Within r2SCAN, Ca2Ir4Ge3Sb (P-4m2) is found to have a field gradient Vzz (Ca) of 0.92 ×10²¹ V/m², a field gradient's asymmetry (Ca) of 0.13, a quadrupole coupling size (Ca) of 0.910 MHz, a highest NQR line (Ca) of 0.195 MHz, a field gradient Vzz (Sb) of -13.7 ×10²¹ V/m² and a field gradient's asymmetry (Sb) of 0.00.
Within r2SCAN, SrAg2SiS3Se (P1) is found to have a hole mass (harmonic mean over directions) of 0.408 m_e.
ScZrTi2P2 (I4mm) was studied in r2SCAN, where its magnetic moment equals 0.00 μB/atom.
Ga2GeO5 (P-1) was studied in r2SCAN, where its formation energy equals -1.97 eV/atom.
AgIn3Sb3 (I4mm) was studied in HSE06, where its theoretical band gap equals 0.00 eV.
Within r2SCAN with HSE06 band edges, Nb_Hf in Hf3GeO8 (I-42m) (Wyck. 4d, x/a = 0, y/b = 0.5, z/c = 0.25) (remark: further charges may be stable) is found to have a unpaired electrons (charge +1) of 0.00, a unpaired electrons (charge 0) of 1 and a unpaired electrons (charge -1) of 2.
CsGaTe2 (C2/c) was studied in r2SCAN+rVV10, where its density equals 4.89 g/cm³, its energy above competing phases equals -63 meV/atom and its cohesive energy equals 3.10 eV/atom.
triclinic nickel(II) metavanadate was studied in HSE06, where its electronic permittivity equals 5.03, its refractive index equals 2.24, its birefringence equals 0.176, its reflectance below the gap equals 0.147 and its electronic polarisability equals 13.4 Å³ per formula unit.
BaAg5Se4 (Immm) was studied in r2SCAN+rVV10, where its unscreened plasma energy of free electrons equals 2.37 eV, its least unscreened plasma energy over polarisations equals 0.67 eV, its lowest plasmon equals 12.47 eV, its sunlight absorbed by an opaque piece equals 72 %, its daylight through a 10 nm film equals 68 % and its width of hyperbolic range equals 0.34 eV.
gold monofluoride (P21/m) (temperature: 600 K) was studied in r2SCAN+rVV10, where its lattice thermal conductivity equals 4.3 W/(m K), its isotopically pure lattice thermal conductivity equals 4.3 W/(m K), its lattice thermal conductivity in 100 nm grains equals 3.7 W/(m K), its lattice thermal diffusivity equals 1.6 mm²/s, its isochoric heat capacity equals 2.76 MJ/(m³ K) and its heat capacity weighted anharmonic linewidth percent of frequency equals 4.8.
Within r2SCAN, Mg2ZnN2 (I4/mmm) is found to have a field gradient Vzz (Mg) of 2.00 ×10²¹ V/m², a field gradient's asymmetry (Mg) of 0.00, a quadrupole coupling size (Mg) of 9.61 MHz, a highest NQR line (Mg) of 2.88 MHz, a field gradient Vzz (Zn) of -22.9 ×10²¹ V/m² and a field gradient's asymmetry (Zn) of 0.00.
Within PBEsol with spin–orbit coupling, ThRuSi3 (I4mm) is found to have a superconducting temperature at other mu star (0.10) of 0.63 K and a superconducting temperature at other mu star (0.16) of 0.00 K.
Within PBEsol, silicon(IV) oxide (Ibam) (-3.6% (010) biaxial strain, out-of-plane dimension fixed) (remark: without LO-TO splitting) is found to have a highest zone-center phonon of 1225 cm-1. When unstrained SiO2 (P42/mnm) is measured, the highest zone-centre phonon is 966.2 cm⁻¹ (Raman).
Within r2SCAN, the (01-12) surface of Y4Mg3O9 (R32) (remark: perhaps lowered by a distortion) is found to have a surface energy of 1.07 J/m2.
Within TM, Ti3Mo5 (Im-3m) is found to have a density of states within about 0.2 eV of the Fermi level of 1.338 states/eV per atom.
CaCu5-type lanthanum pentanickel was studied in r2SCAN, where its permittivity at 633 nm (ε1) equals -6.8 and its permittivity at 633 nm (ε2) equals 25.
Ba3PdBi2 (Pnma) was studied in r2SCAN shifted to the HSE06 gap with spin–orbit coupling, where its theoretical onset above band gap equals 0.04 eV, its onset of direct absorption at 10 per μm equals 1.32 eV, its direct absorption at 589 nm equals 38 per μm and its efficiency of an ideal solar cell 0.5 μm thick by direct absorption equals 13.6 %.
Li6OTe2 (Fm-3m) was studied in SevenNet-l3i5 (machine-learned potential), where its bulk modulus equals 25 GPa.
K4HgAs2 (R-3m) was studied in r2SCAN+rVV10 (remark: without LO-TO splitting), where its highest zone-center phonon equals 232 cm-1.
Within r2SCAN, LuZrF7 (P21) is found to have a hole mass (along b) of 13 m_e.
PtMnPb2O6 (R-3) was studied in PET-OMat-S (machine-learned potential), where its bulk modulus equals 86 GPa.
F-43m InSb (100) with a Fm-3m YSe (100) overlayer was studied in r2SCAN+rVV10, where its shortest distance across equals 2.99 Å and its interface dipole equals -1.54 eV.
Within r2SCAN+rVV10, Y6Te3Se2S (C2/m) is found to have a mean Bader charge (Y) of 1.64 e, a mean Bader charge (Te) of -1.45 e, a mean Bader charge (Se) of -1.67 e and a mean Bader charge (S) of -2.11 e.
Within HSE06, MgCu2S2 (R-3m) is found to have a theoretical smallest direct gap of 1.992 eV.